crystal & symmetry & case & measured & functional & remark & constant-pressure heat capacity at 300 K [J/(mol K)] & 298.15 K entropy [J/(mol K)] \\
\hline
α-Sn & Fd-3m & - & heat capacity 25.8 J/(mol K) (grey, 298 K), standard entropy 10.55 cal/(mol K) (α (grey tin)) & PET-OMAD-S (machine-learned potential) & - & 24.21 & 45.24 \\
B1 lead selenide (PbSe) & - & under an applied pressure of 8 GPa & PbSe (NaCl type, Fm-3m) at ambient pressure: heat capacity 50.3 J/(mol K) (300 K); PbSe (clausthalite, Fm-3m) at ambient pressure: standard entropy 102.5 J/(mol K) (298.15 K) & GGA-PBE & - & 49.40 & 92.66 \\
beta-lanthanum (La) & - & - & La (III): standard entropy 13.7 cal/(mol K) (298 K); La (hexagonal, P63/mmc): heat capacity 27.9 J/(mol K) (293 K) & GGA-PBEsol & - & 25.98 & 58.77 \\
KF & Fm-3m & at 10 GPa & KF (Fm-3m) at ambient pressure: heat capacity 49 J/(mol K) (300 K), standard entropy 66.57 J/(mol K) (298 K) & GGA-PBEsol & - & 45.70 & 54.92 \\
Sr & Fm-3m & - & heat capacity 26.4 J/(mol K) (α, 300 K), standard entropy 54.4 J/(mol K) (298 K) & GGA-PBEsol & doubtful: the result may have an error that comes from the set-up or the analysis & 25.21 & 52.89 \\
rock salt barium oxide (BaO) & - & under an applied pressure of 6 GPa & BaO (Fm-3m) at ambient pressure: heat capacity 47.4 J/(mol K) (298.15 K), standard entropy 70.42 J/(mol K) (298 K) & LDA & - & 46.52 & 66.70 \\